* Li8Mn2Pa2O11 [P1]: HSE largest absolute integrated magnetization in any Mn atomic sphere 4.18 μ_B
* LiFe2F6 [P42nm]: HSE largest absolute integrated magnetization in any Fe atomic sphere 4.11 μ_B, largest absolute integrated magnetization in any F atomic sphere 0.11 μ_B
* NiS2O6 [R3]: HSE largest absolute integrated magnetization in any Ni atomic sphere 1.76 μ_B
* CaMnP2O7 [P21/c]: HSE largest absolute integrated magnetization in any Mn atomic sphere 4.30 μ_B
* Mg6VO8 [Fm-3m]: HSE largest absolute integrated magnetization in any V atomic sphere 0.79 μ_B
* BiTiS3 [Pnma]: HSE largest absolute integrated magnetization in any Ti atomic sphere 0.74 μ_B
* ErNiNpO6 [P-31c]: HSE (remark: 4f moments left out) largest absolute integrated magnetization in any Ni atomic sphere 1.69 μ_B
* Li3Mn3Ti2O10 [P-1]: HSE largest absolute integrated magnetization in any Mn atomic sphere 3.35 μ_B
* Fe3PdP8 [P2/m]: HSE largest absolute integrated magnetization in any Fe atomic sphere 0.80 μ_B
* Fe2GeO5 [P-1]: HSE largest absolute integrated magnetization in any Fe atomic sphere 4.05 μ_B, largest absolute integrated magnetization in any O atomic sphere 0.16 μ_B
* NaUO3 [Pnma]: HSE largest absolute integrated magnetization in any U atomic sphere 0.90 μ_B [experiment: ordered moment = 0.2 μB (for U, roughly, at a low temperature, by neutron diffraction, on a powder)]
* Ti2V2N3 [C2/m]: HSE largest absolute integrated magnetization in any V atomic sphere 0.62 μ_B, largest absolute integrated magnetization in any Ti atomic sphere 0.16 μ_B
* Li4CrPaO6 [C2]: HSE largest absolute integrated magnetization in any Cr atomic sphere 2.44 μ_B
* Li2Fe(CO3)2 [P21/c]: HSE largest absolute integrated magnetization in any Fe atomic sphere 3.45 μ_B
* Rb2LiCaF6 [P4/mmm]: HSE largest absolute integrated magnetization in any F atomic sphere 0.38 μ_B
* SrCu2GaS4 [I-42m]: HSE largest absolute integrated magnetization in any Cu atomic sphere 0.22 μ_B
* Sr3CdRhO6 [R-3c]: HSE largest absolute integrated magnetization in any Rh atomic sphere 0.58 μ_B
* Cs2IrCl4F2 [C2/m]: HSE largest absolute integrated magnetization in any Ir atomic sphere 0.52 μ_B
* KAgYBr6 [C2]: HSE largest absolute integrated magnetization in any Ag atomic sphere 0.33 μ_B, largest absolute integrated magnetization in any Br atomic sphere 0.13 μ_B
* NaFeTi3O8 [Cm]: HSE largest absolute integrated magnetization in any Fe atomic sphere 3.92 μ_B, largest absolute integrated magnetization in any O atomic sphere 0.12 μ_B
* CsTlCoCl6 [C2]: HSE largest absolute integrated magnetization in any Co atomic sphere 2.69 μ_B
* La8Cu3O16 [P-1]: HSE largest absolute integrated magnetization in any Cu atomic sphere 0.60 μ_B, largest absolute integrated magnetization in any O atomic sphere 0.10 μ_B
* V6O7F5 [P1]: HSE largest absolute integrated magnetization in any V atomic sphere 1.54 μ_B
* Na4FeSbO6 [C2]: HSE largest absolute integrated magnetization in any Fe atomic sphere 4.07 μ_B, largest absolute integrated magnetization in any O atomic sphere 0.10 μ_B
* La7HgBr12 [R-3]: HSE largest absolute integrated magnetization in any La atomic sphere 0.50 μ_B
* NiPt(NH3)4(C2O4)2·4H2O [I222]: HSE largest absolute integrated magnetization in any Ni atomic sphere 1.73 μ_B
* NiCr3O6 [R3]: HSE largest absolute integrated magnetization in any Cr atomic sphere 2.42 μ_B, largest absolute integrated magnetization in any Ni atomic sphere 1.68 μ_B
* LiTi2Cl6 [C2/m]: HSE largest absolute integrated magnetization in any Ti atomic sphere 1.18 μ_B
* Fr2NaMoI6 [Fm-3m]: HSE largest absolute integrated magnetization in any Mo atomic sphere 2.42 μ_B
* Ba2RhO4 [I4/mmm]: HSE largest absolute integrated magnetization in any Rh atomic sphere 0.49 μ_B, largest absolute integrated magnetization in any O atomic sphere 0.15 μ_B
* VBr2 [R-3m]: HSE largest absolute integrated magnetization in any V atomic sphere 2.58 μ_B
* Tl2FeRhO6 [R3]: HSE largest absolute integrated magnetization in any Fe atomic sphere 4.02 μ_B